{"formula": "RhIrBe2", "sg": "Fm-3m", "xc": "r²SCAN", "net magnetic moment [μB per atom]": 0.0}
{"formula": "WSiSb", "sg": "C2/m", "xc": "PET-OMAD", "rise of pressure for each kelvin at fixed volume and 300 K by a learned potential [MPa/K]": 3.18}
{"formula": "BaIn2Te", "sg": "Cmcm", "xc": "r2SCAN+rVV10", "formation energy [eV per atom]": -0.9}
{"formula": "Ba3Co3O8", "sg": "C2/c", "xc": "r2SCAN+U", "volume [Å³ per atom]": 15}
{"formula": "BaPtBi", "sg": "P6_3/mmc", "case": "wavelength: 633, thickness: 10", "xc": "GGA-PBEsol", "yellowness b*": 21, "chroma C*": 21, "share of sunlight that a flat surface absorbs [%]": 52, "transmittance of daylight through a film 10 nm thick [%]": 47, "width of the hyperbolic range of photon energy [eV]": 0.24, "contrast of the reflectance between polarisations at 633 nm [points]": 25}
{"formula": "Pb2AlAsO6", "sg": "R3", "xc": "r2SCAN+rVV10", "calculated band gap [eV]": 3.0}
{"formula": "LiLaBiSb", "sg": "I4/mmm", "xc": "r2SCAN+rVV10", "calculated band gap [eV]": 0.0}
{"formula": "Cu", "sg": "Fm-3m", "case": "at 3 GPa", "measured": "Cu (Fm-3m) at ambient pressure: C44 = 75 GPa (from elastic measurements), Poisson's ratio = 0.343 (rolled), longitudinal speed of sound = 4660 m/s (sheet, grade M-1, acoustic wave velocities), transverse speed of sound = 2.325 km/s (polycrystal, 295 K); Cu (fcc, Fm-3m) at ambient pressure: Debye temperature = 315 K (mean value)", "xc": "GGA-PBEsol", "elastic constant C44 [GPa]": 98.44, "Poisson's ratio (Hill average)": 0.344, "longitudinal speed of sound in a polycrystal [km/s]": 5.273, "transverse speed of sound in a polycrystal [km/s]": 2.571, "elastic Debye temperature [K]": 384.8}
{"formula": "β-MoGe2", "sg": "I4/mmm", "xc": "r²SCAN", "resistivity at 300 K of a square wire 8 nm wide in r2SCAN [μΩ cm]": 38.9}
{"formula": "Pd", "case": "shear strain of +1.12% between the [110] and [001] directions", "measured": "unstrained Pd (Fm-3m): plasma energy = 5.46 eV (Drude fit by eye to infrared optical constants)", "xc": "LDA", "density of states within about 0.2 eV of the Fermi level [states/eV per atom]": 2.037, "mean Fermi velocity [10⁵ m/s]": 3.034, "Drude plasma energy (mean over directions) [eV]": 7.695, "resistivity times mean free path, ρλ (mean over directions) [10⁻¹⁶ Ω m²]": 3.989, "energy relative to the unstrained cell [meV/atom]": 0.456, "shear stress [GPa]": 0.939}
{"formula": "PbIr2Se4", "sg": "C2/m", "xc": "r2SCAN+rVV10", "density [g/cm³]": 8.98, "cohesive energy [eV/atom]": 4.51}
{"formula": "NdRhSn3", "sg": "I4mm", "xc": "r²SCAN", "remark": "4f levels left out", "calculated band gap [eV]": 0.0}